DFT results

- cubic potassium fluoride [Fm3̄m, No. 225]: PET-MAD, harmonic, on a structure that the potential relaxed and DFT didn't (remark: without LO-TO splitting) highest Γ-point phonon frequency 204 cm⁻¹; vs measured: highest zone-centre phonon = 185.8 cm⁻¹
- trigonal ZnHg₂Cd₃Se₆ [P3m1, No. 156]: Stillinger-Weber (force field) (remark: without LO-TO splitting) highest Γ-point phonon frequency 309 cm⁻¹
- cubic Cu₂P [Fm3̄m, No. 225]: DFT (LDA) (remark: without LO-TO splitting) highest Γ-point phonon frequency 302 cm⁻¹
- Ag2ZnGeTe4 [I-4]: PET-OMat-S (machine-learned potential) (remark: without LO-TO splitting) highest Γ-point phonon frequency 202 cm⁻¹
- tetragonal Ta₂Se [P4/nmm, No. 129], +2.4% strain applied along the [100] axis: optB88-vdW (remark: without LO-TO splitting) highest Γ-point phonon frequency 207 cm⁻¹
- orthorhombic CoHoC₂ [Amm2, No. 38]: DFT (r2SCAN) (remark: without LO-TO splitting) highest Γ-point phonon frequency 1327 cm⁻¹
- orthorhombic VW₂B₄ [Immm, No. 71]: DFT (PBEsol) (remark: without LO-TO splitting) highest Γ-point phonon frequency 921 cm⁻¹
- cubic AlTi₃N [Pm3̄m, No. 221]: DFT (r2SCAN) (remark: has imaginary modes; without LO-TO splitting) highest Γ-point phonon frequency 640 cm⁻¹
- cubic YK₂O₆I [Fm3̄m, No. 225]: rVV10 (remark: without LO-TO splitting) highest Γ-point phonon frequency 745 cm⁻¹
- K3NaMo2O8 [P-3m1]: DFT (r2SCAN) (remark: without LO-TO splitting) highest Γ-point phonon frequency 928 cm⁻¹
- hexagonal Zr₂Hf [P6/mmm, No. 191]: SOGGA (remark: without LO-TO splitting) highest Γ-point phonon frequency 170 cm⁻¹
- orthorhombic PdIrSr [Imma, No. 74]: hybrid DFT (HSE06) (remark: without LO-TO splitting) highest Γ-point phonon frequency 210 cm⁻¹